{"compound": "C₅H₁₁Cl₂O₃V", "space_group": "P-1, triclinic", "method": "r2SCAN meta-GGA", "band gap Eg neglecting spin-orbit coupling (r2SCAN) [eV]": 2.19}
{"compound": "La₂O₈Ti₂Zn", "space_group": "P-4m2, tetragonal", "method": "r2SCAN meta-GGA", "band gap Eg neglecting spin-orbit coupling (r2SCAN) [eV]": 2.74}
{"compound": "C16H18N4S2", "space_group": "P21/c", "method": "r2SCAN meta-GGA", "band gap Eg neglecting spin-orbit coupling (r2SCAN) [eV]": 2.15}
{"compound": "Br₆CaKSc", "space_group": "P-31c, trigonal", "method": "r2SCAN meta-GGA", "band gap Eg neglecting spin-orbit coupling (r2SCAN) [eV]": 3.82}
{"compound": "NaO₆VW", "space_group": "Cm, monoclinic", "method": "r2SCAN meta-GGA", "band gap Eg neglecting spin-orbit coupling (r2SCAN) [eV]": 3.26}
{"compound": "calcium molybdate", "space_group": "C2/m, monoclinic", "method": "r2SCAN meta-GGA", "band gap Eg neglecting spin-orbit coupling (r2SCAN) [eV]": 4.42, "experimental value": "CaMoO4 (tetragonal scheelite, I41/a): band gap 4.5 eV (single crystal, optical absorption)"}
{"compound": "Br₃PRb", "space_group": "P-1, triclinic", "method": "r2SCAN meta-GGA", "band gap Eg neglecting spin-orbit coupling (r2SCAN) [eV]": 2.52}
{"compound": "Na2S2O6", "space_group": "P-31m", "method": "r2SCAN meta-GGA", "band gap Eg neglecting spin-orbit coupling (r2SCAN) [eV]": 5.53}
{"compound": "LiLaSe2", "space_group": "R-3m", "method": "r2SCAN meta-GGA", "band gap Eg neglecting spin-orbit coupling (r2SCAN) [eV]": 2.11}
{"compound": "CsS₃Ta", "space_group": "Pnma, orthorhombic", "method": "r2SCAN meta-GGA", "band gap Eg neglecting spin-orbit coupling (r2SCAN) [eV]": 1.41}
{"compound": "magnesium telluride", "space_group": "P6₃/m, hexagonal", "method": "r2SCAN meta-GGA", "band gap Eg neglecting spin-orbit coupling (r2SCAN) [eV]": 3.30, "experimental value": "MgTe (phase not stated): band gap 3.5 eV (approximate value)"}
{"compound": "sulfur dioxide", "space_group": "Aea2, orthorhombic", "method": "r2SCAN meta-GGA", "band gap Eg neglecting spin-orbit coupling (r2SCAN) [eV]": 2.82}
{"compound": "Li4BiScO6", "space_group": "C2", "method": "r2SCAN meta-GGA", "band gap Eg neglecting spin-orbit coupling (r2SCAN) [eV]": 2.67}
{"compound": "BiMg₃Sb", "space_group": "P2₁/m, monoclinic", "method": "r2SCAN meta-GGA", "band gap Eg neglecting spin-orbit coupling (r2SCAN) [eV]": 0.60}
{"compound": "O₈Se₂SrTl₂", "space_group": "R-3m, rhombohedral", "method": "r2SCAN meta-GGA", "band gap Eg neglecting spin-orbit coupling (r2SCAN) [eV]": 4.24}
{"compound": "CdLi₂O₂", "space_group": "P-3m1, trigonal", "method": "r2SCAN meta-GGA", "band gap Eg neglecting spin-orbit coupling (r2SCAN) [eV]": 2.66}